First-principles data

According to DD-RSH-CAM, a lithium substitutional on zinc (LiZn) in hexagonal La3ZnGaSe7 (P6_3, hexagonal) has a (-/0) defect level above the top of the valence band of 0.03 eV and a (-/0) defect level below the bottom of the conduction band of 2.66 eV.

At the HSE06 with spin–orbit coupling level, hole transport in β-BaZr(PO4)2 (remark: The holes are so heavy that they may hop rather than move in bands, which the calculation assumes) shows a Seebeck coefficient (1e+18 cm⁻³ doping, 300 K) of 816 μV/K, a Seebeck coefficient (1e+19 cm⁻³ doping, 300 K) of 618 μV/K, a Seebeck coefficient (1e+20 cm⁻³ doping, 300 K) of 419 μV/K and a Seebeck coefficient (1e+21 cm⁻³ doping, 300 K) of 221 μV/K.

In the lab, FeSi (P213) shows a smallest direct gap of 0.07 eV (cubic FeSi (B20), single crystal, 7 K, spectroscopic ellipsometry). According to DFT-LDA, epsilon-FeSi (P213) (remark: doubtful: the gap is so narrow that the bands may be crossed or inverted) has a theoretical minimum vertical band gap of 0.150 eV.

At the r2SCAN+U level, orthorhombic Sr2NiO3 (Immm, orthorhombic) shows a mass density of 5.53 g/cc.

According to r2SCAN meta-GGA, Nb8Co2PdSb4 (I-42m) has a partial DOS of Nb 4d states at EF per eV and Nb atom of 0.92, a partial DOS of Co 3d states at EF per eV and Co atom of 1.13, a partial DOS of Pd 4d states at EF per eV and Pd atom of 0.17, a partial DOS of Sb 5s states at EF per eV and Sb atom of 0.008 and a partial DOS of Sb 5p states at EF per eV and Sb atom of 0.11.

At the r2SCAN+rVV10 level, orthorhombic Co3AsP (Pmm2, orthorhombic) shows a maximum on-site magnetic moment of 0.96 Bohr magnetons, a μ_0M_s of 0.00 T, a spin polarization ratio at the Fermi energy (absolute value) of 0.00 % and a ferromagnetic stabilization energy relative to the lowest competing magnetic order of -22 meV per magnetic atom.

At the r2SCAN+rVV10 level, monoclinic MnPdTe4 (C2/m, monoclinic) shows an EFG tensor eigenvalue Vzz for Mn of 1.50 ×10²¹ V/m², an EFG asymmetry (Mn) of 0.23, an absolute value of the nuclear quadrupole coupling constant of manganese of 12.0 MHz, a highest NQR transition frequency for Mn of 3.55 MHz, an EFG tensor eigenvalue Vzz for Pd of 1.15 ×10²¹ V/m² and an EFG asymmetry (Pd) of 0.73.

At the r2SCAN+U level, Zn3CoAl8O16 (P-4m2) (at 600 K) shows a median free path ℓ of the phonons that carry heat of 39 nm, a thermal-conductivity-weighted median phonon group velocity of 4.6 km s⁻¹ and a median lifetime of the phonons responsible for heat conduction of 7.8 ps.

According to HSE06 hybrid DFT, tetragonal Na4ReO4N (I4, tetragonal) has a theoretical band gap Eg of 4.05 eV.

According to TASK, a 2D sheet of Ca2In2S5 has a theoretical minimum vertical band gap of 2.202 eV.

According to r2SCAN+rVV10, BaMoO4(001)/Cu2WS4(001) has a W_sep of 0.37 J/m^2, a shortest nearest-neighbor distance across the interface of 3.04 Å and a dipole potential step across the interface of 0.28 eV.

At the r2SCAN meta-GGA level, MnSe (P63mc) shows a VB1–VB2 splitting in the spin channel of the VBM of 0.00 eV.